When the (110) surface plane of orthorhombic GeO₂ (space group Fdd2, no. 43) is calculated with r2SCAN, the surface energy γ is 0.68 J/m^2.
We ran r2SCAN+rVV10 on stannite-type Cu₂CdGeTe₄ (001) deposited on cubic CsPbCl₃ (100) and found that its W_sep is 0.34 J/m^2, its shortest nearest-neighbor distance across the interface is 2.33 Å and its interface dipole potential step ΔV is 0.66 eV.
We ran DD-RSH-CAM on a substitutional phosphorus impurity at the sulfur site in monoclinic HfS₃ (space group P2₁/m, no. 11) (2e (0.03, 0.25, 0.83)) and found that its trap level Et − Ev (3+/2+) is 0.53 eV, its trap depth Ec − Et (3+/2+) is 1.72 eV, its trap level Et − Ev (2+/+) is 0.57 eV, its trap depth Ec − Et (2+/+) is 1.68 eV, its trap level Et − Ev (+/0) is 1.32 eV and its trap depth Ec − Et (+/0) is 0.93 eV.
When A15 V₃Ir ([001], [110] shear strain component = +2.25%) is calculated with HISS, the lowest zone-center optical phonon frequency (negative if imaginary) is 151.1 cm-1.
When orthorhombic PtGa (space group Pnma, no. 62) is calculated with r2SCAN, the density of states at the Fermi level with spin-orbit coupling is 0.26 per eV per atom.
When tetragonal HfNi₂Ir (space group P4/mmm, no. 123) is calculated with r2SCAN, the EFG asymmetry (Hf) is 0.00, the principal EFG component Vzz at the Ni site is 1.54 ×10²¹ V/m² and the EFG asymmetry (Ni) is 0.42.
When monoclinic C₁₂H₁₂CdN₁₀O₂ (space group P2₁/c, no. 14) is calculated with r2SCAN+rVV10, the cell volume per atom is 9.5 A^3/atom. When it is measured, the volume is 9.88 Å³/atom (296 K, diffraction).
We ran r2SCAN+rVV10 on cubic PdHg₄ (space group Im-3m, no. 229) and found that its calculated band gap is 0.00 eV.
We ran r2SCAN on tetragonal LiCa₂CuN₂ (space group P4₂/mnm, no. 136) and found that its mean atoms-in-molecules (AIM) charge on Li is 0.85 e, its mean atoms-in-molecules (AIM) charge on Ca is 1.43 e, its mean atoms-in-molecules (AIM) charge on Cu is 0.05 e and its mean atoms-in-molecules (AIM) charge on N is -1.88 e.
We ran r2SCAN on tetragonal LaOBr (space group P4/nmm, no. 129) and found that its bulk modulus B0 is 42 GPa.
We ran r2SCAN+DMFT at 600 K with a fixed double counting, paramagnetic, with an assumed rate for phonons on cubic Mn₁₃Co₁₀B₆ (space group Fm-3m, no. 225) (double counting: fixed, bands: r2scan, kelvin: 600) and found that its dc resistivity ρ at T = 600 K (DMFT) is 100 micro-ohm cm and its DMFT Seebeck coefficient at 600 K is -5 μV/K.
We ran r2SCAN on Magnéli phase V₅O₉ (space group P-1, no. 2) and found that its max. atomic moment is 1.29 Bohr magnetons, its magnetization is 0.584 T and its E(lowest non-FM order) − E(FM) is 18 meV per magnetic atom.
When amorphous Ge41As20Sb8Te31 is calculated with r2SCAN+rVV10 (remark: a learned potential made the glass), the harmonic phonon specific heat at 500 K is 0.261 J/g·K and the harmonic phonon specific heat at 600 K is 0.262 J/g·K.
When the (010) surface plane of monoclinic SiO₂ (space group C2/m, no. 12) (top layer O, then 2 Si, from the bulk band edges) is calculated with r2SCAN, the surface ionisation energy is 8.59 eV. In experiments on SiO2 (amorphous), the surface ionisation energy is 9.4 eV.
We ran r2SCAN+rVV10 on P42/nmc HfO2(001) on P-4m2 AlGaAs2(001) [zincblende (100)] and found that its W_sep is 0.518 J/m^2, its shortest nearest-neighbor distance across the interface is 1.96 Å and its interface dipole potential step ΔV is -0.520 eV.
We ran HSE06 on the (100) surface plane of trirutile Cr₂WO₆ (top layer 3 O, then Cr₂W, from the bulk band edges) and found that its E_vac − E_CBM is 5.69 eV.
We ran r2SCAN on Fe2Ga (space group P63/mmc) and found that its occupation n_3d per Fe atom is 6.7, its iron 3d band centre (filled states only, Fermi level at zero) is -2.84 eV, its occupation n_4s per Ga atom is 1.3, its gallium 4s band centre (filled states only, Fermi level at zero) is -7.62 eV, its occupation n_4p per Ga atom is 2.8 and its gallium 4p band centre (filled states only, Fermi level at zero) is -3.84 eV.
When rhombohedral Pb₃CdSe₄ (space group R-3m, no. 166) is calculated with r2SCAN+rVV10, the normalized first moment of the occupied Se 4p projected density of states about the VBM is -2.70 eV.
We ran r2SCAN+rVV10 on monoclinic Cu₂HgGeTe₃S (space group Cm, no. 8) (T = 300 K) and found that its cubic-to-harmonic force ratio in percent at classical thermal displacements is 24, its four-phonon scattering as a percentage of all scattering of heat-carrying phonons is 21 and its percentage of lattice thermal conductivity from wave-like tunnelling is 4.
We ran r2SCAN on Cl substituting for O (site 3 of 3) in Sc3NO3 (space group P21/m) (1 in 12) and found that its lattice constant a is 6.055 Å, its b-axis length is 3.227 Å, its unit-cell parameter c is 8.661 Å, its ⟨dNN⟩ (dopant site, 5-fold coordination) is 2.477 Å and its relative change in volume per atom is 3.642 %.
We ran r2SCAN+U shifted to the HSE06 gap on monoclinic ZnScMo₃O₈ (space group Cc, no. 9) and found that its n at 589 nm along the indicatrix axis 3° from the crystallographic c axis is 2.19, its refractive index nb at 589 nm is 2.32 and its refractive index at 589 nm nearly normal to the bc plane is 2.38.
We ran r2SCAN on rhombohedral MnPtBr₆ (space group R-3, no. 148) (remark: not the ground state) and found that its lowest zone-center optical phonon frequency (negative if imaginary) is 64.87 cm-1.
We ran r2SCAN on BaP8 (space group P-1) and found that its average vibrational frequency of the barium atoms is 79 cm-1 and its average vibrational frequency of the phosphorus atoms is 286 cm-1.
When Sn3Ge3Si4 (space group Imm2) is calculated with r2SCAN, the lattice constant a is 4.117 Å, the b-axis length is 4.125 Å, the unit-cell parameter c is 29.40 Å, the theoretical density is 4.566 g cm⁻³, the average nearest-neighbor distance is 2.484 Å and the mean nearest-neighbour (NN) distance of germanium for a coordination number of 4 is 2.530 Å.
We ran r2SCAN on C14 TbMg₂ and found that its wavelength of the reflectance dip is 550 nm and its R_min at the reflectivity dip is 47 %.
We ran r2SCAN on orthorhombic Ca₅Rh₂Ag₂ (space group Cmce, no. 64) and found that its CIELAB lightness L* is 77, its a* value is 3, its b* is 1 and its metric chroma C*ab is 3.
We ran r2SCAN on LuIn3 (space group Pm-3m) and found that its interband ε2 at 0.5 eV is 77, its interband ε2 at 0.75 eV is 32, its interband ε2 at 1 eV is 41, its interband ε2 at 1.25 eV is 42, its interband ε2 at 1.5 eV is 37 and its interband ε2 at 2 eV is 30.
When holes in tetragonal BaCuTeF (space group P4/nmm, no. 129) is calculated with HSE06 + SOC, the thermoelectric power at 300 K and a carrier density of 1e+18 cm⁻³ is 484 μV/K, the thermoelectric power at 300 K and a carrier density of 1e+19 cm⁻³ is 286 μV/K, the thermoelectric power at 300 K and a carrier density of 1e+20 cm⁻³ is 102 μV/K and the thermoelectric power at 300 K and a carrier density of 1e+21 cm⁻³ is 38 μV/K.
We ran r2SCAN on monoclinic K₃LaF₇ (space group Cm, no. 8) and found that its current spin polarization is -100 %.
We ran HISS on orthorhombic CsAu₂PSe₄ (space group I222, no. 23) (external pressure of 1.5 GPa) (remark: without LO-TO splitting) and found that its highest phonon wavenumber at q = 0 (without LO–TO splitting) is 469 cm-1.
We ran r2SCAN on tetragonal BaRuZn₂Ga (space group P4/mmm, no. 123) and found that its reflectance at 450 nm is 34 %, its reflectance at 550 nm is 36 %, its reflectance at 633 nm is 33 % and its reflectance at 650 nm is 33 %.
We ran HSE06 on a substitutional nitrogen impurity at the oxygen site in orthorhombic La₂TiO₅ (Wyckoff position 4c at (0.26, 0.25, 0.38)) and found that its trap level Et − Ev (3+/2+) is 1.71 eV, its trap depth Ec − Et (3+/2+) is 3.41 eV, its trap level Et − Ev (0/-) is 2.02 eV and its trap depth Ec − Et (0/-) is 3.10 eV.